Calculations on BiGa$_{8}$As$_{7}$ (space group F$\bar{4}$3m) (at T = 600 K) with DFT (r2SCAN) yield a cubic anharmonicity of the forces at classical thermal amplitudes as a percentage of the harmonic term of 23 and a percentage share of four-phonon interactions in the scattering of heat-conducting phonons of 17.
With MACE-MPA-0 (machine-learned potential), we obtain for TlTeS (space group P1) a Hill shear modulus of 6.19 GPa, a VRH-averaged elastic modulus E of 16.18 GPa, a Poisson's ratio (Hill) of 0.308, a polycrystalline longitudinal sound velocity of 1.920 km s⁻¹, a polycrystalline transverse sound velocity of 1.012 km s⁻¹ and a Debye temperature from elastic wave velocities of 104.6 K.
Calculations on Lu$_{5}$Si$_{3}$B (space group P6$_{3}$/mcm) with DFT (r2SCAN) yield a resistivity × MFP, worst axis of 36.3 ×10⁻¹⁶ Ω m².
With r²SCAN with spin–orbit coupling, we obtain for Sn$_{2}$BaO$_{3}$ (space group Imma) (remark: The undoped crystal's own electrons and holes change the coefficient by 10 μV/K or more up to 10¹⁸ per cm³ at 900 K, and the second set's often at heavier doping and lower temperature too. Those values hang on the gap, and on giving electrons and holes the same relaxation time. r2SCAN usually makes a gap too narrow. HSE06 gives these bands a gap of 1.28 eV) an intrinsic S at T = 600 K (DOS scattering model) of -283 μV/K and an intrinsic S at T = 900 K (DOS scattering model) of -197 μV/K.
Calculations on Ni$_{2}$Hf$_{2}$P$_{3}$ (space group C2/m) with DFT (r2SCAN) yield an interband ε$_{2}$ at 3 eV of 13 and an interband ε$_{2}$ at 5 eV of 9.8.
Calculations on ZnAgBaF$_{6}$ (space group C2) with DFT (r2SCAN) yield a modulus of rigidity of 11.4 GPa, a Young's modulus of 32.0 GPa, a Poisson coefficient of 0.40, a calculated density of 4.66 g/cc, a K of 54.8 GPa and a universal elastic anisotropy index of 11.
Calculations on CuLu$_{2}$O$_{4}$ (space group I4/mmm) with r²SCAN-L yield a ΔH$_{f}$ of -2.83 eV/atom.
Calculations on Ba$_{4}$Si$_{3}$O$_{10}$ (space group I4/mmm) with DFT-PBEsol (remark: doubtful) yield a hole eff. mass (directional harmonic avg.) of 1.367 m_e.
Calculations on TiTc4Al (space group Cmmm) with DFT (r2SCAN) yield a mean Bader effective charge Q$_{B}$ of Ti of 1.34 e, a mean Bader effective charge Q$_{B}$ of Tc of -0.73 e and a mean Bader effective charge Q$_{B}$ of Al of 1.59 e.
Calculations on Ni$_{2}$Ce$_{3}$B$_{2}$N$_{3}$ (space group I4/mmm) with DFT (r2SCAN) yield a R at λ = 450 nm of 38 %, a R at λ = 550 nm of 41 %, a R at λ = 633 nm of 39 % and a R at λ = 650 nm of 40 %.
With r²SCAN with HSE06 band edges, we obtain for a titanium-on-tantalum substitution in TaGaSrO$_{5}$ (space group C2/c) a (2+/1+) CTL above the VBM of 1.01 eV, a (2+/1+) CTL below the CBM of 4.21 eV, a (1+/1−) CTL above the VBM of 1.24 eV, a (1+/1−) CTL below the CBM of 3.98 eV, a (1−/2−) CTL above the VBM of 5.09 eV and a (1−/2−) CTL below the CBM of 0.13 eV.
Calculations on Cu2HgSnTe4 (space group I-42m) (at 300 K) with r²SCAN+rVV10 yield a median free path ℓ of the phonons that carry heat of 74 nm, a median group speed of heat-conducting phonon modes of 1.6 km s⁻¹ and a median relaxation time of heat-carrying phonons of 41 ps.
With DFT (r2SCAN), we obtain for the (010) surface of Pt2PdAl (space group Fmmm) (ending in half a plane of Pt over Pt) a direction-averaged surface stress (tensile positive) of 1.2 N/m.
With DFT (r2SCAN), we obtain for NaInTe$_{2}$O$_{6}$ (space group Pbca) a conduction-band effective mass of 1.20 m_e.
With hybrid DFT (HSE06), we obtain for TcNaRb$_{2}$F$_{6}$ (space group I4/mmm) a calculated energy band gap of 2.65 eV.
With DFT (r2SCAN), we obtain for wurtzite-stannite copper cadmium germanium sulfide (space group Pmn2$_{1}$) a ΔE(VB1–VB2) of 0.00 eV.
With DFT-PBEsol, we obtain for SnPbSSe (space group Pmm2) (remark: without LO-TO splitting) a highest-frequency Γ mode without LO–TO splitting of 138 1/cm.
With SCAN, we obtain for the (11-20) surface of RbIrTe2 (space group R-3m) (10.3 Å film) a surface IP of 3.39 eV.
Calculations on SrTiV2O8 (space group P-3m1) with r²SCAN shifted to the HSE06 gap yield a lowest photon energy with direct absorption coefficient α$_{dir}$ ≥ 1 μm⁻¹ of 4.12 eV, a calculated E$_{onset}$ − E$_{g}$ of 0.36 eV, a lowest photon energy with direct absorption coefficient α$_{dir}$ ≥ 10 μm⁻¹ of 4.20 eV, an α at 589 nm (direct transitions only) of 0.00 per μm and an ideal PCE at 0.5 μm absorber thickness (direct transitions only) of 0.0 %.
Calculations on TlPuTeO6 (space group C2/m) with r²SCAN shifted to the HSE06 gap yield a n (λ = 589 nm, E at 18° to c) of 2.07, a refractive index for 589 nm light polarised at an angle of 52° to the a-axis of 2.14 and a n$_{b}$(589 nm) of 2.41.
With hybrid DFT (HSE06), we obtain for zinc selenate (space group Pnma) a calculated direct band gap of 4.53 eV and a calculated electronic band gap E$_{g}$ with SOC included of 4.50 eV.
With DFT (r2SCAN), we obtain for LaAcK$_{2}$Se$_{4}$ (space group P2/m) a La-site bond length averaged over the 6 nearest neighbours of 3.053 Å.
Calculations on the 99Ru Mössbauer resonance in Ru$_{5}$Sc$_{2}$P$_{3}$ (space group Cmc2$_{1}$) with DFT (r2SCAN) yield a site-averaged isomer shift δ$_{IS}$ (rel. to Ru metal) of -0.38 mm/s.
Calculations on Sn$_{4}$Co$_{2}$Pd (space group C2/m) with DFT (r2SCAN) yield a unit-cell parameter a of 12.56 Å, a b-axis length of 4.116 Å, a cell length c of 5.160 Å, a calculated density of 8.952 g/cc, a mean nearest-neighbour distance of 2.620 Å and a conventional unit cell angle β of 103.6 degrees.
Calculations on Mn$_{3}$CoMgO$_{8}$ (space group C2/m) with r²SCAN+U yield a m$_{h}$* (3° from a) of 0.94 m_e, a hole effective mass along [010] of 2.2 m_e and a hole effective mass at 3° from the normal to the ab plane of 14 m_e.
With DFT (r2SCAN), we obtain for Zr2AuGa2 (space group P4/mbm) (remark: metallic, and in good metals electrons carry most of the heat) a ratio of bulk modulus to shear modulus of 1.57, a longitudinal acoustic velocity of 5.16 km s⁻¹, a transverse sound velocity of 3.03 km s⁻¹, an average sound speed v$_{avg}$ of 3.36 km s⁻¹, a Debye temperature (Θ$_{D}$) of 379 K and a minimum lattice thermal conductivity of 0.90 W/(m·K).
With the learned potential PET-OMat, at its own relaxed structure and not DFT's, we obtain for VTb$_{3}$ (space group Pbcm) a MLIP-relaxed volume of 27.80 Å^3/atom, an E$_{f}$ (MLIP energies, MLIP-relaxed geometries) of 0.090 eV/atom and a MLIP energy above competing phases (MLIP-relaxed structures) of 90 meV per atom.
Experiment gives BiInO3 (Pna21) a volume of 13.99 Å³/atom (diffraction). With DFT (r2SCAN), we obtain for bismuth indate (space group R3c) an average volume per atom of 14.5 Å^3/atom.
Calculations on Bi$_{4}$Y$_{3}$La$_{5}$As$_{2}$Te$_{2}$ (space group Cm) with MACE-MPA-0 (machine-learned potential) yield a polycrystalline transverse sound velocity of 2.085 km s⁻¹ and a Debye temperature from elastic wave velocities of 216.2 K.
Calculations on Ba3Sc2MoO9 (space group P-3m1) with DFT (r2SCAN) yield a conduction-band effective mass of 1.30 m_e.
Calculations on Zn$_{2}$Ag$_{10}$La (space group Fmmm) with DFT (r2SCAN) yield a calculated density of 9.31 g/cc, an energy relative to the most stable decomposition products of 16 meV per atom, a cohesion energy of 2.84 eV/atom and a DOS at E$_{F}$ of 0.36 per eV per atom.
With r²SCAN+U, we obtain for CaMnB$_{2}$O$_{6}$ (space group R$\bar{3}$) an average on-site force constant of Ca of 120 N/m, an average on-site force constant of Mn of 482 N/m, an average on-site force constant of B of 595 N/m and an average on-site force constant of O of 341 N/m.